r2SCAN predicts that double perovskite LiLa₂NbO₆ (+1% uniaxial strain parallel to [001]) has a calculated band gap of 3.98 eV.
HSE06 gives Cs2MgZnP2 [Ibam] a calculated band gap of 1.49 eV.
sX-LDA predicts that CdI2-type hafnium diselenide (+2% uniaxial strain parallel to [0001]) has a calculated band gap of 0.74 eV. As measured, unstrained HfSe2 (P-3m1) has a band gap of 1.13 eV.
HSE06+D3 gives calcite-type zinc carbonate a calculated band gap of 5.87 eV.
optB86b-vdW predicts that dolomite calcium magnesium carbonate [R3̄] has a calculated band gap of 5.10 eV.
DD-RSH-CAM with spin-orbit coupling gives wurtzite zinc telluride [P6₃mc] a calculated band gap of 2.51 eV. In experiments on ZnTe (P63mc), the band gap is 2.3 eV (nanostructure, micro-photoluminescence of single nanowires at room temperature).
r2SCAN gives triclinic Sr₂WN₃ [P1̄] a calculated band gap of 1.15 eV.
HSE06+D3(BJ) predicts that monoclinic C₄H₁₂AuN₂O₆ [C2/c] (at the lattice parameters of C₄H₁₂CuN₂O₆) (remark: doubtful: the cell isn't fully relaxed) has a calculated band gap of 0.00 eV.
PBEsol gives monoclinic Ge₇C [Cm] a calculated band gap of 0.00 eV.
HSE06 predicts that Tl2LaCl5 [Pnma] has a calculated band gap of 4.66 eV.
r2SCAN predicts that monoclinic BeAlH₅ [P2₁] has a calculated band gap of 4.25 eV.
HSE06 gives trigonal CsFe(SO₄)₂ [P3̄m1] a calculated band gap of 3.32 eV.
r2SCAN0 gives 4H-Ge [P63/mmc] (-0.8% uniaxial strain along [11-20]) a calculated band gap of 1.39 eV.
HSE06 gives monoclinic magnesium niobate [C2/m] (at the lattice parameters of MgV₂O₆) a calculated band gap of 5.52 eV. Experiment gives unstrained MgNb2O6 (Pbcn) an optical gap of 4.2 eV (single crystal, 15 K, optical absorption edge).
HSE06 gives monoclinic KVOF₄ [P2₁/c] a calculated band gap of 5.44 eV.
AK13 predicts that cubic Mg₃CdTe₄ [P4̄3m] (at a pressure of 4 GPa) has a calculated band gap of 3.25 eV. Measurements on Mg3CdTe4 (alloy, F-43m) find a band gap of 2.8 eV (film).